Calculated properties

Calculations on Sr(OCN)₂ (space group Fdd2, orthorhombic) with r2SCAN+rVV10 yield a volume of 14.4 Å3/atom.
With r2SCAN+rVV10, we obtain for KNa₂Nb₃O₉ (space group P3c1, trigonal) a volume of 12.3 Å3/atom.
Calculations on TiTaAg2 (space group P-6m2) with PBE yield a volume of 17.6 Å3/atom.
Calculations on ScFeGe (space group P-62m) (spins alternating (0001) planes) with PBE yield a volume of 16.2 Å3/atom.
As measured, LaCoGe (P4/nmm) has a volume of 20.60 Å³/atom (diffraction). With PBE, we obtain for LaCoGe (space group P213) a volume of 21.0 Å3/atom.
With r2SCAN, we obtain for Ba3Tm2O6 (space group R-3m) a volume of 19.3 Å3/atom.
When ZnS (F-43m) at ambient pressure is measured, the volume is 19.09 Å³/atom (diffraction). Calculations on zinc-blende ZnS (space group F4̄3m, cubic) (pressurized to 1.5 GPa) with PBEsol yield a volume of 18.9 Å3/atom.
With r2SCAN+U, we obtain for CsFeO₂ (space group Immm, orthorhombic) a volume of 21.3 Å3/atom.
Calculations on TiSiO₄ (space group Pmn2₁, orthorhombic) with SCAN yield a volume of 9.1 Å3/atom.
Experiment gives MgO (Fm-3m) at ambient pressure a volume of 9.28 Å³/atom (77 K, diffraction). With PET-MAD-S 1.6 (machine-learned potential), we obtain for periclase (MgO) (pressurized to 4.5 GPa) a volume of 9.0 Å3/atom.
Experimentally, TiNiSn (F-43m) has a volume of 17.47 Å³/atom (diffraction). With PET-OMAD-S (machine-learned potential), we obtain for half-Heusler TiNiSn a volume of 16.8 Å3/atom.
In the lab, MgAu (Pm-3m) shows a volume of 17.31 Å³/atom (diffraction). With MACE-MPA-0 (machine-learned potential), we obtain for CsCl-type MgAu a volume of 18.0 Å3/atom.
Calculations on TiTaWAl₅ (space group P4/mmm, tetragonal) with optB86b-vdW yield a volume of 15.8 Å3/atom.
With LDA, we obtain for NbWMo₂ (space group Fm3̄m, cubic) a volume of 15.5 Å3/atom.
In experiments on BN (F-43m) at ambient pressure, the volume is 5.91 Å³/atom (diffraction). With non-SCC DFTB (tight binding), we obtain for BN (space group F4̄3m, cubic) (pressurized to 20 GPa) a volume of 5.9 Å3/atom.
Calculations on TlYI₄ (space group P2₁/c, monoclinic) with r2SCAN yield a volume of 45.6 Å3/atom.